NaNbSe₂ (space group P6₃/mmc) was studied in optB86b-vdW, where its cell volume per atom equals 20.3 A^3/atom. Measurements on it find a volume of 20.10 Å³/atom (diffraction).